## LiSi2N3 (Cmc21), (110) surface
r2SCAN+rVV10 results
surface energy: 2.0 J/m2

## CrVSe3 (R-3)
r²SCAN results
principal EFG component V$_{zz}$ at the Cr site: 0.58 ×10²¹ V/m²
asymmetry parameter η of the Cr EFG tensor: 0.00
absolute value of eQV_zz/h at the chromium nucleus: 2.10 MHz
maximum chromium nuclear quadrupole resonance (NQR) frequency: 1.05 MHz
principal EFG component V$_{zz}$ at the V site: 4.84 ×10²¹ V/m²
asymmetry parameter η of the V EFG tensor: 0.00

## Pmc21 InGaN2(100) [wurtzite (11-20)] on P4mm BaTiO3(100)
r2SCAN+rVV10 results
W$_{sep}$: 2.70 J/m2
shortest interatomic distance across the interface: 1.99 Å
potential step due to the interface dipole: -0.673 eV

## Cu$_4$Au$_4$In (I4/m)
r²SCAN results
ΔE$_f$: 0.0 eV/atom

## Pd$_3$AuSn$_6$ (R$\bar{3}$m)
PET-OMAD-S (machine-learned potential) results
ΔE$_f$: -0.4 eV/atom

## Cs$_2$RbLaCl$_6$ (C2/m)
r2SCAN+rVV10 results
ΔE$_f$: -2.5 eV/atom

## FeTiO3 (P-1)
spin-polarised G₀W₀@HSE06 (with r2SCAN+U's spin-orbit coupling added) results
energy separation between spin-up and spin-down conduction band minima from one-shot GW on HSE06 with spin-orbit interaction: 0.00 eV
fundamental gap from one-shot GW on top of HSE06 including spin–orbit effects: 2.49 eV
energy of the lowest unoccupied d state above the CBM (G0W0 on HSE06, with SOC): 0.00 eV

## Fe4Co4Ni5 (I4/m)
r2SCAN with spin–orbit coupling results
spin-only saturation magnetization μ₀M_s: 1.83 T

## diopside (calcium magnesium disilicate)
a hybrid's calculation of manganese's light (HSE06 ΔSCF on r2SCAN+U's structure, scaled to measurement) results
Mn²⁺ emission energy: 1.823 eV

## GdW$_2$O$_6$N (Pa$\bar{3}$)
r²SCAN results
rigidity modulus: 19 GPa
Young's modulus E: 52 GPa

## Mn2Co4Ga (R-3m)
r²SCAN results
density: 8.54 g/cm3
ΔE vs. competing phases: 15 meV/atom
cohesive energy E$_c$: 4.21 eV/atom
N(E$_F$): 0.60 per eV per atom

## Sr$_2$Ga$_3$Al$_4$Si (P$\bar{4}$m2)
MACE-MPA-0 (machine-learned potential) results
remark: without LO-TO splitting
highest Γ-point phonon frequency: 283 cm^-1

## HTT La$_2$NiO$_4$
LDA+U results
remark: not the ground state
magnetic moment per atom: 0.3 μ_B/atom

## Np$_2$BrF$_6$ (C2/m)
r2SCAN shifted to the HSE06 gap results
refractive index at 589 nm nearly normal to the bc plane: 1.47
n (λ = 589 nm, E at 9° to c): 1.87
refractive index for 589 nm light polarised parallel to the b-axis: 1.89

## Ru$_2$Si (001) grown on Th$_2$N$_2$Te (102)
r2SCAN+rVV10 results
shortest interatomic distance across the interface: 1.77 Å
potential step due to the interface dipole: 2.22 eV

## Cr$_2$Ir (Cmcm)
HSE results
cell volume per atom: 12 Å^3/atom